Simulation summary

When Cs₂LiCr(CN)₆ in P2₁/c is calculated with HSE06, the computed band gap is 4.7 eV.
When stannite Cu₂MgSnSe₄ is calculated with r2SCANh, the computed band gap is 0.9 eV.
When Cu₂HgSiSeTe₃(010) in Cm (d_slab = 4.3 Å) is calculated with GGA-PBEsol (remark: doubtful: the cells may differ in a second way, such as a distortion that only some of them made, so their differences needn't come from the stated change), the computed band gap is 0.9 eV.
We ran r²SCAN on Rh2GaAl8 in C2/m and found that its computed band gap is 0.0 eV.
We ran HSE06 on SrRh2GeSi in P4/nmm and found that its computed band gap is 0.0 eV.
We ran HSE06 on W₁₀O₃N₁₅ in Cm and found that its computed band gap is 0.8 eV.
When K₆CdBr₈ in Fm3̄m is calculated with HSE06, the computed band gap is 4.7 eV.
When Sr₂ZnGe₂O₇ in P4̄2₁m is calculated with HSE06, the computed band gap is 5.0 eV. As measured, it has a band gap of 4.31 eV (powder, 295 K, diffuse reflectance).
We ran r²SCAN on HfTaMo in Amm2 and found that its computed band gap is 0.0 eV.
We ran HSE06 on NaFeO₂ in P4₁2₁2 and found that its computed band gap is 4.5 eV.
When moganite (SiO₂) ((010) in-plane biaxial strain of +1%) is calculated with HISS, the computed band gap is 8.8 eV. As measured, unstrained SiO2 (amorphous, fused silica) has a band gap of 9.0 eV (298 K).
We ran HSE06 on K₃Na₂I₃Br₂ in I4/mmm and found that its computed band gap is 4.5 eV.
When Au₅In in P6̄2m is calculated with HSE06, the computed band gap is 0.0 eV.
When Cd₂HgZnSe₄ in Cm ((001) in-plane biaxial strain of -0.8%) is calculated with HSE06, the computed band gap is 1.1 eV.
When Rb3In3RhO8 in R-3m is calculated with HSE06, the computed band gap is 1.5 eV.
When Sc2SbTe in P63/mmc is calculated with r2SCAN+rVV10, the computed band gap is 0.0 eV.
When HfZr₃Ge₂N₂ in P3m1 is calculated with HSE06, the computed band gap is 0.0 eV.
When SrEu₂SbBr₃ in P4/mmm is calculated with HSE06, the computed band gap is 1.2 eV.
When GeS₂ in P4₂/nmc (uniaxial strain ∥ [001]: +3%) is calculated with LDA, the computed band gap is 1.0 eV. Experimentally, unstrained GeS2 (amorphous) has an optical gap of 3.07 eV (298 K, Tauc gap).
When Ge₂SeTe in R3m (under uniaxial strain of +3% in the [11̄00] direction, other dimensions fixed) is calculated with HSE06, the computed band gap is 0.6 eV.
When Sr₂(PO₄)Cl in Pbcm is calculated with HSE06, the computed band gap is 6.8 eV.
We ran GGA-PBEsol on CsIn₄Br₅ in I4/m (same cell size and shape as CsIn₄I₅) and found that its computed band gap is 2.1 eV.
We ran HSE06 on cubic GdNiSb and found that its computed band gap is 0.5 eV.
We ran r2SCAN+rVV10 on CuInHfTe3 in Pnma and found that its computed band gap is 0.1 eV.